Computed values

Sc5RuPt4 (P4/mmm, tetragonal) by DFT-r2SCAN -> mean Bader effective charge QB of Sc 1.64 e, mean Bader effective charge QB of Ru -1.57 e, mean Bader effective charge QB of Pt -1.66 e
alpha-ZnP2 (P4_32_12, tetragonal), electrons in the conduction band by r²SCAN with spin–orbit coupling -> thermopower at room temperature for a doping level of 1e+18 cm⁻³ -534 μV/K, thermopower at room temperature for a doping level of 1e+19 cm⁻³ -335 μV/K, thermopower at room temperature for a doping level of 1e+20 cm⁻³ -141 μV/K, thermopower at room temperature for a doping level of 1e+21 cm⁻³ -34 μV/K
film of Si3Ge(112) [P-4m2] [diamond structure (110)] on CuCl(110) [F-43m] by DFT-HSE06 (remark: this method missed its lab check) -> electron barrier from CuCl into Si3Ge -0.97 eV
MgGeP2 (Pna2_1, orthorhombic) by vdW-DF-cx -> formation energy per atom -0.27 eV/atom
film of AgGaTe2(110) [I-42d] on CdSe(110) [F-43m] by DFT-HSE06 (remark: not checked against measurements) -> hole barrier from AgGaTe2 into CdSe 0.95 eV, electron barrier from CdSe into AgGaTe2 0.63 eV
Cu4SnSb (F-43m, cubic) by DFT-r2SCAN -> interband part of Im ε(ω) at a photon energy of 3 eV 14, interband part of Im ε(ω) at a photon energy of 5 eV 6.9
NdAgCl4 (P4/nbm, tetragonal), (212) face by r²SCAN+rVV10 -> surface energy γ 0.39 J m-2
CsNa4CuO2Se (P4/mmm, tetragonal) by HSE12 -> elastic stiffness coefficient c13 13.46 GPa, elastic stiffness coefficient c33 85.72 GPa, elastic stiffness coefficient c44 5.98 GPa, ν_VRH 0.323
ZnGaAl2SiN5 (P2_1, monoclinic) by DFT-HSE06 -> formation energy per atom -1.06 eV/atom
CaEu2MoO6 (P21/c) by DFT-r2SCAN -> intraband plasma frequency 0.40 eV, square root of the mean-square Fermi velocity 0.56 ×10⁵ m/s, product of resistivity and mean free path 219 ×10⁻¹⁶ Ω m², lowest Drude plasma frequency 0.31 eV, largest intraband plasma frequency 0.52 eV, ρλ product along the best axis 133 ×10⁻¹⁶ Ω m²
Sc2Zr5In (Amm2, orthorhombic) by DFT-r2SCAN -> intraband plasma frequency 2.05 eV, square root of the mean-square Fermi velocity 1.72 ×10⁵ m/s, product of resistivity and mean free path 22.2 ×10⁻¹⁶ Ω m², lowest Drude plasma frequency 2.01 eV, largest intraband plasma frequency 2.10 eV, ρλ product along the best axis 20.9 ×10⁻¹⁶ Ω m²
IrP2O7 (P-1, triclinic) by r²SCAN shifted to the HSE06 gap -> long-wavelength refractive index 2.08, optical permittivity ε_opt 4.33, refractive index at 589 nm 1.58, birefringence in the long-wavelength limit 0.210, birefringence (λ = 589 nm) 1.528, direct-transition absorption onset at α = 1 × 10⁴ cm⁻¹ 1.83 eV
ScRhAl (Pnma, orthorhombic) by DFT-r2SCAN -> mean Bader effective charge QB of Sc 1.57 e, mean Bader effective charge QB of Rh -2.98 e, mean Bader effective charge QB of Al 1.41 e
CuAlxSc1−xO2 (x = 0.633) (R-3m, rhombohedral), disordered solid solution by DFT-r2SCAN -> volume per atom 10.9 A^3/atom
HfTiSnPtSe8 (P2/m) by PET-MAD-S 1.6 (machine-learned potential) (remark: doubtful: it includes the strain energy of another functional's geometry) -> formation energy per atom -0.86 eV/atom
Si5C (P3m1, trigonal), on the lattice of Ge5C by DFT (LDA) (remark: without LO-TO splitting) -> highest optical phonon frequency at Γ 689 cm⁻¹
Ba5Ag (C2/m, monoclinic) by DFT-r2SCAN -> formation energy per atom -0.07 eV/atom
Ta4WMo (P4/mmm) by DFT-r2SCAN -> intraband plasma frequency 6.60 eV, square root of the mean-square Fermi velocity 5.66 ×10⁵ m/s, product of resistivity and mean free path 7.00 ×10⁻¹⁶ Ω m², lowest Drude plasma frequency 4.79 eV, largest intraband plasma frequency 7.34 eV, ρλ product along the best axis 5.66 ×10⁻¹⁶ Ω m²
Ca5LaAg6 (Cmmm, orthorhombic) by DFT-r2SCAN -> volume per atom 25.5 A^3/atom
amorphous La36Si34Al30 oxynitride with 15% N by r²SCAN+rVV10 (remark: a learned potential made the glass; this method failed its lab check; its conductivities tend to be low) -> diffuson thermal conductivity (Allen-Feldman) at room temperature 0.728 W m⁻¹ K⁻¹, thermal diffusivity α at room temperature 0.360 mm²/s
La2PdCu3Sn4 (P-4m2, tetragonal) by DFT-r2SCAN -> 5d-projected local density of states at the Fermi level per eV per lanthanum atom 0.64, 4f-projected local density of states at the Fermi level per eV per lanthanum atom 0.10, 4d-projected local density of states at the Fermi level per eV per palladium atom 0.29, 3d-projected local density of states at the Fermi level per eV per copper atom 0.11, 5s-projected local density of states at the Fermi level per eV per tin atom 0.059, 5p-projected local density of states at the Fermi level per eV per tin atom 0.39
zinc-blende MgTe by DFT-r2SCAN -> unit cell dimension a 6.465 Å, density 3.733 g/cm3, ⟨dNN⟩ 2.800 Å, shortest center-to-vertex distance in the Te coordination polyhedron 2.800 Å, distance from tellurium to the furthest atom in its first coordination sphere 2.800 Å; vs observed: a = 6.42 Å (zincblende); MgTe (wurtzite, P63mc): density = 3.85 g/cm³
Sr2GaAlSe5 (Cmc2_1, orthorhombic), iron substituting for gallium (FeGa) by r²SCAN+rVV10 with HSE06 band edges -> E(−1/0) - E_VBM 1.44 eV, E_CBM - E(−1/0) 0.83 eV
Ba4GeBr4 (C2/m, monoclinic) by r²SCAN+rVV10 -> hole effective mass along the b axis 0.63 m_e, hole mass 25° off [101] 5.5 m_e
C30H28O4S4 (P-1) by r²SCAN+rVV10 -> volume per atom 9.8 A^3/atom
hexagonal Be3N2 by r²SCANh -> calculated smallest direct gap 6.23 eV, density 2.71 g/cm3, energy relative to competing phases 32 meV atom⁻¹; vs observed: density = 2.71 g/cm³ (β, hexagonal, theoretical (X-ray) density); Be3N2 (Ia-3): band gap = 3.8 eV (film, ellipsometry)
AgMgGaF$_{6}$ (P$\bar{3}$1c), praseodymium replacing silver by DFT-HSE06 (remark: further charges may be stable; 4f levels left out) -> E(+1/+2) - E_VBM 3.91 eV, E_CBM - E(+1/+2) 0.65 eV
LiTlHPO3 (C2) by DFT-HSE06 -> calculated smallest direct gap 5.28 eV, calculated Eg^SOC 4.79 eV, calculated lowest direct bandgap including spin-orbit interaction 4.89 eV
MgRuB (Fddd, orthorhombic) by DFT-r2SCAN -> intraband plasma frequency 3.06 eV, square root of the mean-square Fermi velocity 4.61 ×10⁵ m/s, product of resistivity and mean free path 25.6 ×10⁻¹⁶ Ω m², lowest Drude plasma frequency 2.90 eV, largest intraband plasma frequency 3.27 eV, ρλ product along the best axis 22.6 ×10⁻¹⁶ Ω m²
HgSe1−xTex (x = 0.762) (P3_221, trigonal), disordered solid solution by r²SCAN+rVV10 -> alloy formation energy relative to the end members 7.2 meV atom⁻¹, solid-solution interaction parameter W 0.079 eV per shared site, density 8.82 g/cm3, V/V_Vegard − 1 0.5 %
Mg2Ni7 (C2/m, monoclinic) by DFT-r2SCAN -> bulk elastic modulus 148 GPa
film of AgGaSe2(103) [I-42d] on AgInS2(103) [I-42d], fit 4 by DFT-HSE06 (remark: not checked against measurements) -> hole barrier from AgGaSe2 into AgInS2 0.35 eV, electron barrier from AgInS2 into AgGaSe2 0.29 eV